Se substituting for S (6-fold site) in a sheet of GeBi2S2Te2 (1 in 8) was studied in LDA (remark: doubtful), where its electron affinity equals 5.43 eV. Within PBEsol, Ga₂Al₂GeO₈ (0 0 1) (space group C2/m) (film 7.6 angstroms in thickness) is found to have a surface electron affinity of 5.42 eV. Within rev-vdW-DF2, a 2D slab of MoTe₂ (180°-twisted bilayer, Te-on-Te stacking) is found to have an electron affinity of 4.01 eV. α-CuInSe₂ (1 1 0) (film 8.3 angstroms in thickness) was studied in AM05, where its surface electron affinity equals 4.21 eV. In experiments on CuInSe2 (chalcopyrite, I-42d), the surface electron affinity is 4.58 eV (300 K). chalcopyrite ZnGeP₂ (1 1 0) (film 3.8 angstroms in thickness) was studied in PBE, where its surface electron affinity equals 4.35 eV. Experimentally, ZnGeP2 (I-42d) has a surface electron affinity of 3.58 eV. A (001) film of Ba2SnO4 (about 13 Å thick) was studied in PBE, where its electron affinity equals 1.23 eV. monoclinic HfO₂ (0 0 1) (film 7.8 angstroms in thickness) was studied in PBE, where its surface electron affinity equals 3.05 eV. When HfO2 (phase not stated) is measured, the surface electron affinity is 2.5 eV. A 2D slab of Bi₂Se₂Te (bilayer, parallel stacking, Se over Te) was studied in PBE+D3(BJ), where its electron affinity equals 4.78 eV. PbCl₂ (1 1 0) (space group Fm3̄m) (film 4.9 angstroms in thickness) was studied in PBEsol, where its surface electron affinity equals 3.26 eV. Within LDA, zincblende GaSb (1 1 0) (film 8.6 angstroms in thickness) is found to have a surface electron affinity of 4.25 eV. As measured, it has a surface electron affinity of 4.06 eV (single crystal, (110) face, photoelectric threshold minus gap). A 2D slab of ZrS₂ (+1.5% uniaxial strain along the shortest lattice vector) was studied in HSE06, where its electron affinity equals 5.08 eV. Within WC, the (11-20) surface of InAl2As3 (space group P3m1) (6.2 Å film) is found to have a surface electron affinity of 4.71 eV. Within WC, a 2D slab of BiSb₅Te₉ (+2% uniaxial strain along the shortest lattice vector) is found to have an electron affinity of 4.43 eV. Within PBE, Fe substituting for Cr in a sheet of GeCrTe3 (1 in 6) is found to have an electron affinity of 4.57 eV. Within r²SCAN+D3(BJ), Mg₂SnS₃ (101̄0) (space group P3̄m1) (film 9.8 angstroms in thickness) is found to have a surface electron affinity of 3.03 eV. The (10-10) surface of wurtzite InSb (space group P63mc) (16.2 Å film) was studied in WC, where its surface electron affinity equals 4.29 eV. When InSb (F-43m) is measured, the surface electron affinity is 4.59 eV.